Calculated properties

Crystal; Space group; Case; Theory; Remark; Result; observed
delta3-MoN; -; -; r2SCAN meta-GGA; -; V/N 10.0 A^3/atom; volume 10.01 Å³/atom (diffraction)
Ag2SiO3; P212121; (021) surface; r2SCAN meta-GGA; may be polar; γ_surf 0.87 J/m²; -
cubic P2SeSr4; Fd-3m, #227; -; r²SCAN + SOC; -; "valence-band spin-splitting energy 0.00 meV; α (VB spin splitting) 0.00 eV Å; spin-orbit-induced spin splitting in the conduction band 0.00 meV; spin-splitting coefficient α_CB 0.00 eV Å"; -
CdZnS2; Pna21; S on Cd's site; HSE06 hybrid DFT; -; "E(-1/-2) - E_VBM 1.87 eV; E_CBM - E(-1/-2) 0.82 eV"; -
hexagonal Al3CuLa3Sn2; P-62m, #189; -; r2SCAN meta-GGA; -; ΔH_f -0.60 eV atom⁻¹; -
orthorhombic Nb4PdTa3; Pmmm, #47; -; r2SCAN meta-GGA; -; "unscreened Drude ħω_p 5.20 eV; minimum unscreened ħω_p over polarizations 4.61 eV; lowest plasmon energy 21.18 eV; −ε′/ε″ (633 nm) 0.37; solar absorptance at zero transmittance 31 %; light transmittance τ_v of a 10 nm layer 20 %"; -
rhombohedral La2Ni17; R-3m, #166; -; r2SCAN meta-GGA; -; "DOS near E_F (about ±0.4 eV) 1.060 states/eV per atom; spin polarization ratio near the Fermi energy -66.39 %; largest atomic spin magnetic moment 0.566 Bohr magnetons"; -
alpha-Ga2O3; -; -; r2SCAN meta-GGA; -; "E above hull 18 meV/atom; cohesion energy 4.91 eV atom⁻¹; density 6.46 g/cm^3"; "density 6.44 g/cm³ (alpha); Ga2O3 (β, monoclinic, C2/m): cohesive energy 4.9031 eV per atom (0 K)"